Computed values

formula	symmetry	case	method	remark	result	observed
Ba<sub>3</sub>Zr<sub>2</sub>O<sub>6</sub>	I4/mmm, no. 139	-	r²SCAN	doubtful: the average over energy may be far from the value at the Fermi level itself, and can even change the other way	density of states within about 0.4 eV of the Fermi level 0.183 states/eV per atom	-
Hf<sub>2</sub>Fe<sub>2</sub>CoIrAl<sub>2</sub>	P-4m2, no. 115	-	r²SCAN	-	field gradient Vzz (Hf) 6.26 ×10²¹ V/m²; field gradient's asymmetry (Hf) 0.85; quadrupole coupling size (Hf) 510 MHz; highest NQR line (Hf) 101 MHz; field gradient Vzz (Co) -0.30 ×10²¹ V/m²; field gradient's asymmetry (Co) 0.00	-
AgRuF7	P21/c	-	r²SCAN	-	bulk over shear modulus 2.73; longitudinal sound speed 2.40 km/s; transverse sound speed 1.19 km/s; mean sound speed 1.34 km/s; Debye temperature 164 K; minimum lattice thermal conductivity 0.45 W/(m K)	-
CoNbO<sub>4</sub>	C2/m, no. 12	temperature: 600 K	r2SCAN+U	-	frequency below which heat is carried (50%) 88 cm-1; frequency below which heat is carried (90%) 294 cm-1	-
La2MgAu4Sn3	P-4m2	-	r²SCAN	-	field gradient Vzz (La) 5.43 ×10²¹ V/m²; field gradient's asymmetry (La) 0.87; quadrupole coupling size (La) 27.0 MHz; highest NQR line (La) 5.32 MHz; field gradient Vzz (Mg) -0.50 ×10²¹ V/m²; field gradient's asymmetry (Mg) 0.00	-
C20H13N3OS	P-1	-	r2SCAN+rVV10	-	mean Bader charge (C) 0.14 e; mean Bader charge (O) -1.16 e; mean Bader charge (N) -1.32 e; mean Bader charge (S) 1.49 e	-
Sc<sub>2</sub>Co<sub>2</sub>CuZn<sub>5</sub>	P4/mbm, no. 127	-	r²SCAN	-	quadrupole coupling size (Co) 28.8 MHz; highest NQR line (Co) 6.16 MHz; field gradient Vzz (Cu) 1.05 ×10²¹ V/m²; field gradient's asymmetry (Cu) 0.00; quadrupole coupling size (Cu) 5.56 MHz; highest NQR line (Cu) 2.78 MHz	-
Ga<sub>3</sub>AlN<sub>4</sub>	P-43m, no. 215	-	HSE06	-	electronic permittivity 4.90; refractive index 2.21; birefringence 0.000; reflectance below the gap 0.143; electronic polarisability 12.0 Å³ per formula unit	-
KDyS<sub>2</sub> (10-14) deposited on barium metaplumbate (121)	-	-	r2SCAN+rVV10	-	work of separation 1.09 J/m²; shortest distance across 1.63 Å	-
C<sub>7</sub>H<sub>6</sub>Cl<sub>2</sub>N<sub>2</sub>O	P2<sub>1</sub>/c, no. 14	-	r2SCAN+rVV10	-	mean Bader charge (C) 0.25 e; mean Bader charge (H) 0.27 e; mean Bader charge (O) -1.25 e; mean Bader charge (N) -0.82 e; mean Bader charge (Cl) -0.24 e	-
4H-carborundum	P6<sub>3</sub>mc, no. 186	carbon-fluorine pair (C<sub>i</sub>–F<sub>i</sub>)	HSE06	the host may rearrange around C_i–F_i(0)	binding energy (positive if they attract) (C_i(+1) + F_i(-1) → C_i–F_i(0)) 1.55 eV	-
Sr<sub>2</sub>SiN<sub>2</sub>	Cmce, no. 64	-	r²SCAN	-	shear modulus 30.4 GPa; Young's modulus 79.7 GPa; Poisson ratio 0.31; density 4.22 g/cm³; hydrostatic bulk modulus 68.8 GPa; universal anisotropy index 2.9	-
BaSr<sub>3</sub>Ti<sub>4</sub>O<sub>12</sub>	P4/mmm, no. 123	-	HSE06	-	calculated band gap 3.3 eV	Ba0.25Sr0.75TiO3 (alloy, Pm-3m): band gap 3.4 eV (film, UV-vis spectrophotometry)
CuAl2AsSe2	I-4m2	-	r²SCAN	-	lattice thermal conductivity along a at 300 K by the Boltzmann equation in r2SCAN 10.04 W/(m K); lattice thermal conductivity along b at 300 K by the Boltzmann equation in r2SCAN 10.04 W/(m K); lattice thermal conductivity along c at 300 K by the Boltzmann equation in r2SCAN 4.79 W/(m K); free path beyond which half of the heat is carried at 300 K by the Boltzmann equation in r2SCAN 92.8 nm; mean lattice thermal conductivity with one isotope of each element at 300 K by the Boltzmann equation in r2SCAN 8.41 W/(m K); share of the heat-carrying phonons' scattering that is by four-phonon collisions in r2SCAN at 300 K 15.9 %	-
La<sub>3</sub>InS<sub>6</sub>	P2<sub>1</sub>2<sub>1</sub>2, no. 18	-	HSE06	-	calculated band gap 1.8 eV	-
Sc<sub>3</sub>HfTi<sub>4</sub>N<sub>8</sub>	C2/m, no. 12	-	BLYP	doubtful: it includes the strain energy of another functional's geometry	energy of mixing from Sc3Hf5N8 and Sc3Ti5N8 in the R-3m structure 9.279 meV/atom	-
Hf<sub>2</sub>Ti<sub>3</sub>Bi<sub>2</sub>	C2/m, no. 12	-	r²SCAN	-	mean Bader basin volume (Hf) 21.2 Å³; mean Bader basin volume (Ti) 14.7 Å³; mean Bader basin volume (Bi) 31.5 Å³	-
SrGd<sub>2</sub>O<sub>4</sub>	Fd-3m, no. 227	-	r²SCAN	-	mean spins with what they induce (Gd) 7 μB	-
IrCo<sub>3</sub>	P-6m2, no. 187	-	LDA	not the ground state	mean Fermi velocity 2.602 10⁵ m/s; spin polarisation near the Fermi level 3.99 %; largest spin moment on one atom 1.637 μB	-
Ni<sub>3</sub>Zn<sub>2</sub>Si	P4/mmm, no. 123	-	r²SCAN	-	net magnetic moment 0.0 μB/atom	-
WIr5Al4	P4/mmm	-	r²SCAN	-	formation energy -0.9 eV/atom	-
K3Ce2InS6	C2/m	-	r2SCAN+rVV10 shifted to the HSE06 gap	-	refractive index at long wavelengths 2.05; electronic permittivity 4.20; refractive index at 589 nm 2.11; birefringence at long wavelengths 0.103; birefringence at 589 nm 0.125; onset of direct absorption at 1 per μm 2.58 eV	-
InAl6P4Sb3	Cm	-	HSE06	-	density 3.702 g/cm³; mean distance to the nearest neighbour 2.448 Å; lattice constant a 13.70 Å; lattice constant b 4.101 Å; lattice constant c 12.28 Å; β of the conventional cell 95.48 °	-
TlAgI<sub>2</sub>	I4/mcm, no. 140	-	HSE06 with spin–orbit coupling	-	undoped Seebeck coefficient (a, 900 K) -493 μV/K; undoped Seebeck coefficient (c, 900 K) -300 μV/K	-